* trigonal GaAl3N2P2 [P3m1, trigonal], +4.5% biaxial strain in the (0001) plane: HSE12s calculated direct gap Eg,dir 0.452 eV
* rhombohedral AgAlSe2 (silver aluminum selenide) [R-3m, rhombohedral]: DD-RSH-CAM calculated direct gap Eg,dir 2.441 eV; vs expt.: AgAlSe2 (I-42d): band gap 2.7 eV (powder, diffuse reflectance)